DFT results

Sr$_4$Au$_3$Sn in Pmm2 / r2SCAN / ρλ along the worst axis: 45.0 ×10⁻¹⁶ Ω m²
chalcopyrite MgGeP$_2$ / LDA / bulk modulus: 72 GPa
MoRu$_{40}$Si$_{39}$ in I4/m / r2SCAN / density ρ: 8.73 g cm⁻³ / decomposition energy ΔE$_d$ (compound minus competing phases): 28 meV per atom / crystal binding energy relative to isolated atoms: 6.11 eV per atom / electronic density of states at the Fermi level N(E$_F$): 0.13 per eV per atom
Ru2Si3 in Pbcn / r2SCAN with HSE06 band edges / p-type pinning energy E$_{pin}$(p) − E$_{VBM}$: 0.11 eV / E$_C$ − E$_F$ at the n-type dopability limit: 0.04 eV
Cd$_3$ZnTe$_4$ in I$\bar{4}$2m / r2SCAN / mean static relative permittivity ε$_s$: 10.5 / average polar optical phonon (POP) energy: 21 meV / average phonon energy: 13 meV
InGaS3 in P21/m, on the lattice of InGaSe3 / MVS / theoretical minimum direct band gap: 1.898 eV [lab value: unstrained InGaS3 (P61): band gap 2.73 eV (imaging spectroscopic ellipsometry)]
GeSi5C2 in Amm2, at 1.5 GPa / r2SCAN (remark: without LO-TO splitting) / highest-frequency Γ mode without LO–TO splitting: 641 cm⁻¹
NaBaIrH$_6$ in F$\bar{4}$3m / r2SCAN / position of the strongest Raman peak: 755 cm⁻¹ / percentage contribution of the strongest mode to the total integrated Raman intensity: 34 / scattering efficiency of the most intense Raman band: 390 ×10⁻⁹ per cm per sr / total Raman scattering efficiency: 1100 ×10⁻⁹ per cm per sr / average electronic dielectric constant: 3.47
Tb$_6$Co$_2$Ga in Immm / r2SCAN / occupation n_4p per Ga atom: 2.5 / barycentre of the filled part of the Ga 4p band referenced to the Fermi energy: -1.65 eV
MgZnO$_2$ in Pmc2$_1$ / r2SCAN (remark: signs depend on the cell's orientation) / linear EO (Pockels) coefficient r$_{33}$: -3.33 pm/V / linear EO (Pockels) coefficient r$_{23}$: 1.37 pm/V / linear EO (Pockels) coefficient r$_{13}$: 1.16 pm/V / linear EO (Pockels) coefficient r$_{42}$: 1.09 pm/V / linear EO (Pockels) coefficient r$_{51}$: 1.03 pm/V
Sb2Se2Te in R3m / LDA / volume per atom: 27.4 A^3/atom [lab value: volume 28.79 Å³/atom (diffraction)]
TiHgGa$_2$ in P4/mmm, interstitial H atom ($\mathrm{H_{i}}$) / r2SCAN / interstitial hydrogen binding energy: -0.85 eV / effective volume of one added hydrogen atom: 3.9 Å³ / change in total cell magnetisation on addition of one hydrogen atom: 0.04 μB
Ba$_2$Y(BO$_3$)$_2$Cl in P2$_1$/m / r2SCAN / bulk modulus divided by modulus of rigidity: 2.35 / longitudinal acoustic velocity: 5.16 km/s / transverse acoustic velocity: 2.69 km/s / average speed of sound: 3.01 km/s / Debye temperature (Θ$_D$): 355 K / κ$_{min}$: 0.92 W m-1 K-1
ScSnNbO6 in P42nm / r2SCAN (remark: signs depend on the cell's orientation) / lattice contribution to the linear electro-optic coefficient r$_{33}$: 3.61 pm/V / lattice contribution to the linear electro-optic coefficient r$_{13}$: 0.43 pm/V / lattice contribution to the linear electro-optic coefficient r$_{51}$: 0.28 pm/V
PbZnSe$_2$ in Pmc2$_1$ / MACE-MPA-0 (machine-learned potential) (remark: doubtful: the cell is unstable against strain in DFT) / G$_H$: 6.02 GPa / Young's modulus (Voigt–Reuss–Hill average): 16.52 GPa / Hill-averaged Poisson ratio: 0.371 / longitudinal sound speed in the polycrystalline material: 2.260 km/s / transverse sound velocity v$_t$ of the polycrystalline aggregate: 1.022 km/s / Debye temperature (elastic): 109.2 K
Sr3Y2UP6 in C2/m, 600 K / r2SCAN+rVV10 / phonon frequency below which 50% of the heat is carried: 57 cm⁻¹ / phonon frequency below which 90% of the heat is carried: 110 cm⁻¹
Cd$_2$InAl$_3$O$_8$ in R$\bar{3}$m / PET-OMat-S (machine-learned potential) / lowest zone-centre optic mode frequency (negative when imaginary): 126.5 cm⁻¹ / average lattice thermal conductivity at 300 K: 10.33 W m-1 K-1 / κ$_{ph}$(300 K) perpendicular to the c axis: 8.413 W m-1 K-1 / c-axis component of the lattice thermal conductivity tensor at 300 K: 14.18 W m-1 K-1 / lattice thermal conductivity (κ$_{xx}$ + κ$_{yy}$ + κ$_{zz}$)/3 at 300 K with one isotope per element: 10.50 W m-1 K-1
Cu$_3$GeSe$_2$S$_2$ in Fmm2 / r2SCAN / ΔH$_f$: -0.36 eV per atom
orthorhombic Ca$_2$Si in Pnma, holes / r2SCAN + SOC (remark: The undoped crystal's own electrons and holes change the coefficient by 10 μV/K or more up to 10¹⁸ per cm³ at 600 K and up to 10¹⁹ at 900 K, and the second set's often at heavier doping and lower temperature too. Those values, of which some even have their sign reversed, hang on the gap, and on giving electrons and holes the same relaxation time. r2SCAN usually makes a gap too narrow. HSE06 gives these bands a gap of 0.71 eV) / thermopower at 300 K for a doping level of 1e+18 cm⁻³: 470 uV/K / thermopower at 300 K for a doping level of 1e+19 cm⁻³: 276 uV/K / thermopower at 300 K for a doping level of 1e+20 cm⁻³: 108 uV/K / thermopower at 300 K for a doping level of 1e+21 cm⁻³: 22 uV/K
PdAgAuSn$_2$ in P4/nmm / r2SCAN / L*: 90 / a* coordinate in CIELAB color space: -1 / b* coordinate in CIELAB colour space: 4 / CIELAB chroma: 4
HoSI in Pmmn / r2SCAN+rVV10 / Ho–S nearest-neighbor distance: 2.69 Å / Ho–I nearest-neighbor distance: 3.01 Å
Sc$_3$Co$_3$SnGe$_2$ in P$\bar{6}$2m, double counting: fixed, kelvin: 600 / PBEsol+DMFT at 600 K with a fixed double counting / magnetic-ion character at the poorer band edge in DMFT, set to 0 if gapless or if a wide band determines the gap: 0.00 %
MgCdHf$_2$O$_6$ in Amm2 / r2SCAN+D3(BJ) / ΔH$_f$: -3.00 eV per atom
Cs$_2$ScGaTe$_4$ in Fddd / r2SCAN+rVV10 / Ga–Te nearest-neighbor distance: 2.64 Å / Sc–Te nearest-neighbor distance: 2.76 Å / Cs–Te nearest-neighbor distance: 3.90 Å